LiSr4(BN2)3 (Im-3m, Z = 2, X-ray diffraction) by measurement -> conventional cell volume 414 Å³